Calculated properties

* ZnTe (zinc telluride), sheared by +1.12% between the [110] and [001] axes: DFT-PBEsol calculated energy band gap 1.22 eV; vs measured: unstrained ZnTe (F-43m): band gap 2.26 eV
* Ta2AuC [P63/mmc]: DFT (r2SCAN) imaginary part of the interband dielectric function at 0.5 eV 22, imaginary part of the interband dielectric function at 0.75 eV 24, imaginary part of the interband dielectric function at 1 eV 22, imaginary part of the interband dielectric function at 1.25 eV 23, imaginary part of the interband dielectric function at 1.5 eV 22, imaginary part of the interband dielectric function at 2 eV 19